compound  symmetry  system  theory  remark  result  experiment
AlCu$_2$Ru  F$\bar{4}$3m  -  MACE-MPA-0 (machine-learned potential)  without LO-TO splitting  highest optical phonon frequency at Γ 300 cm⁻¹  -
NbRb$_3$Te$_4$  P$\bar{4}$2$_1$c  -  r2SCAN+rVV10  -  formation energy -0.96 eV per atom  -
zinc orthotellurate (Zn$_3$TeO$_6$)  R3  -  r2SCAN+rVV10  -  formation energy -1.50 eV per atom  -
MoWHfC$_2$  R3m  -  PET-MAD-S 1.6 (machine-learned potential)  -  shear modulus (VRH average) 131.8 GPa; Hill-averaged Young's modulus 335.2 GPa; elastic constant C$_{11}$ 405.8 GPa; elastic constant C$_{12}$ 142.7 GPa; elastic constant C$_{13}$ 171.2 GPa; elastic constant C$_{33}$ 424.4 GPa  -
Na2PbCl4  I4/mmm  -  r2SCAN+rVV10  -  Pb s character of the valence band edge 29 %  -
ZnCuS$_2$  P$\bar{3}$m1  -  r2SCAN+rVV10  -  density ρ 4.47 g/cc; formation energy with respect to competing phases 186 meV atom⁻¹; cohesive energy (E$_{coh}$) 3.44 eV per atom; DOS at the Fermi level 0.13 per eV per atom  -
Sr3AsBr3  Pm-3m  neutral antisite Br on the As sublattice, 28-atom cell  PBEsol  -  theoretical largest energy gap near the Fermi level 1.666 eV; theoretical E$_{gap}$ (HOMO-LUMO) 0.000 eV  -
Cu2MgGeTe4  Pmn21  -  r2SCAN  -  minimum direct band gap in r2SCAN (starting point of the model) 0.56 eV  -
WTeO$_5$  P2/c  -  r2SCAN+rVV10  -  average volume per atom 14.2 A^3/atom  -
inverse spinel nickel aluminum oxide  Imma  -  r2SCAN  -  net magnetization 0.00 μB/atom  -
Ti$_2$V$_2$S$_7$Se  P3m1  -  PET-OMat-S (machine-learned potential)  doubtful: it includes the strain energy of another functional's geometry  formation energy -1.02 eV per atom  -
TaHfBiO$_6$  Pna2$_1$  start: r²SCAN  GW (G0W0@r2SCAN)  -  theoretical bandgap energy 5.12 eV  -
Al2Si3O8(OH)2·H2O  P1  -  r2SCAN+D4  -  density ρ 2.65 g/cc; formation energy with respect to competing phases 45 meV atom⁻¹  -
HgCa$_2$N  R$\bar{3}$m  -  r2SCAN+rVV10, from the optical spectrum  -  Drude plasma frequency 4.17 eV  -
BiSb$_3$Se$_3$Te$_3$  Pm  2D slab, thickness 1 layer  PBE+D3(BJ)  -  cleaving energy 0.44 J m⁻²  -
lithium sodium sulfate (NaLiSO$_4$)  Pnma  -  r2SCAN, of the electrons alone, at long wavelengths  -  refractive index (RI) 1.491; n$_{max}$ − n$_{min}$ 0.043  NaLiSO4 (P31c): refractive index 1.495 (powder, at 589 nm, along c, grain immersion in white light)